AlB2-type CrB2 (P6/mmm), +2.25% shear strain between [1-100] and [11-20] by HSE06 → electronic DOS in a window of about ±0.2 eV centered on the Fermi energy 0.172 states/eV per atom, spin polarization near the Fermi level 7.10 %, largest local magnetic moment (spin contribution) 2.470 Bohr magnetons, elastic strain energy 3.506 meV per atom, shear component of the stress tensor 6.237 GPa [experiment: CrB2 (P6/mmm): ordered moment 0.5 μB (for Cr, in a cycloidal order, by neutron scattering, on a very thin sample)]
barium aluminum sulfide (BaAl₂S₄) (P4/nbm) by r2SCAN+rVV10 → average phonon frequency of the Ba atoms 83 1/cm, average phonon frequency of the Al atoms 337 1/cm, average phonon frequency of the S atoms 246 1/cm
HfMo₃Se₂Te₆ (P3m1), Bi_Te center (site 5 of 6), 1 in 24 by r2SCAN → electronic DOS in a window of about ±0.4 eV centered on the Fermi energy 0.294 states/eV per atom
CoGa₃(001) [P4₂/mnm] grown on Rh₂P(100) [Fm-3m] by r2SCAN+rVV10 → work of separation W_sep 4.52 J m-2, d_min (film–substrate) 2.43 Å, Φ(CoGa₃) − Φ(Rh₂P) -0.316 eV
BaAg₂SiSeS₃ (Cm) by r2SCAN shifted to the HSE06 gap → computed E_onset − E_g 1.22 eV, lowest photon energy with direct absorption coefficient α_dir ≥ 10 μm⁻¹ 3.52 eV, direct absorption coefficient at 589 nm 0.00 per μm, ideal solar cell efficiency for a 0.5 μm thick absorber with direct absorption only 2.6 %
Ge₂₄S₅₀Te₂₆ glass by r2SCAN+rVV10 (remark: a learned potential made the glass) → harmonic c_V at 500 K 0.361 J/(g K), harmonic c_V at 600 K 0.365 J/(g K)
InNbO4 (P2/c) by r2SCAN → volume per atom 12 Å^3/atom [experiment: volume 11.96 Å³/atom (diffraction)]
Sc₂MnCuC (P4/mmm) by r2SCAN (remark: With all its spins parallel, the crystal lies 229 meV per spin above this order in r2SCAN, which is far more than in the model. So its spins don't follow the model, and none of these values can be relied on) → Neel temperature 973 K, magnetic ordering temperature in the mean-field approximation 1410 K, bandwidth of spin-wave excitations 402 meV, largest spin-wave velocity 72 km s⁻¹
ZrRh₄Zn₂Al (P4/mmm) by r2SCAN → unscreened plasma frequency 4.0 eV, root mean square electron velocity on the Fermi surface 0.59 ×10⁶ m/s, total density of states at E_F (spin up + spin down) 0.25 per eV per atom, electron-phonon coupling strength 0.12, transport electron-phonon coupling constant 0.13, phonon energy at which the cumulative transport electron-phonon coupling reaches half its total 17 meV
BaSi₂P₂ (P4₂mc) by r2SCAN → Fröhlich coupling constant α for holes 0.573, hole polaron binding energy 14 meV, h⁺ polaron eff. mass 0.35 mₑ, effective LO phonon energy ħω_LO 24 meV
CsAgNpSe₃ (Cmcm) by HSE06 → computed direct gap E_g^dir 1.72 eV
Sr2ScSbO6 (P21/c), N on O's site, site 4e at 0.31 0.23 0.03 by r2SCAN with HSE06 band edges → zero-phonon transition energy for electron capture by the q = 0 defect 3.41 eV, d_FC (electron capture, initial charge state 0) 1.14 eV, ⟨ħω⟩ (e⁻ capture, initial q = 0) 58 meV, lower bound on the Huang–Rhys factor S for electron capture in charge state 0 19.7, luminescence peak if a centre of charge 0 captures an electron radiatively 2.26 eV
TiNbCu₄ (Immm) by r2SCAN → Tc with μ* = 0.10 0.28 K, Tc with μ* = 0.16 0.00 K
Cs₂AgGdCl₆ (Fm-3m) by r2SCAN+rVV10 → effective density of states for holes at room temperature 3.6e+20 cm^-3, energy offset ΔE to the next same-spin valence band 0.00 eV, splitting between the highest spin-up and highest spin-down valence states 0.05 eV
Nb₆Mo₅Ir (Immm) by r2SCAN → average atomic basin volume of niobium from Bader analysis 14.5 Å³, average atomic basin volume of molybdenum from Bader analysis 17.9 Å³, average atomic basin volume of iridium from Bader analysis 22.1 Å³
Sb₂O₂(CO₃) (Cm) by HSE06 → computed direct gap E_g^dir 3.90 eV, computed band gap with SOC 3.59 eV, computed smallest direct gap including spin–orbit coupling (SOC) 3.90 eV
HfZr₂Se₃Te₃ (P3m1) by optPBE-vdW → electronic DOS in a window of about ±0.4 eV centered on the Fermi energy 0.261 states/eV per atom
Fr₂PdCl₆ (Fm-3m) by r2SCAN+rVV10 → nearest-neighbour bond length d(Pd–Cl) 2.34 Å, nearest-neighbour bond length d(Fr–Cl) 3.65 Å
Zr₄Ni (P-1) by r2SCAN → ρλ figure of merit along the worst transport axis 26.3 ×10⁻¹⁶ Ω m²
Rh2CoGa (Fm-3m) by r2SCAN → E_coh per atom 4.98 eV atom⁻¹, volumetric mass density 10.6 g/cc
interfacial nitrogen impurity on silicon lattice sites, NiSi(001) on Si(001), 1.12×10¹⁴ per cm² by HSE06 (remark: another sort of site lies lower; a nearly equal site gives another shift; this method puts another site lower; an idealized interface; the same calculation in r2SCAN failed its lab check) → n-type Schottky barrier Φ_Bn 0.80 eV, Schottky barrier height to p-type material, φ_Bp 0.35 eV
SnP₂Se₃S₃ (R3) by HSE06 + spin-orbit coupling → Seebeck tensor component S_aa at 900 K without doping -155 μV K⁻¹, Seebeck tensor component S_cc at 900 K without doping -826 μV K⁻¹
Hg4BeSe5 (I-4), holes by HSE06 + spin-orbit coupling → thermoelectric power at 900 K and a carrier density of 1e+18 cm⁻³ -73 μV K⁻¹, thermoelectric power at 900 K and a carrier density of 1e+19 cm⁻³ 417 μV K⁻¹, thermoelectric power at 900 K and a carrier density of 1e+20 cm⁻³ 266 μV K⁻¹, thermoelectric power at 900 K and a carrier density of 1e+21 cm⁻³ 115 μV K⁻¹
MgCdS₂ (P-4m2) by PET-MAD-S 1.6 (machine-learned potential) → volume per atom 24 Å^3/atom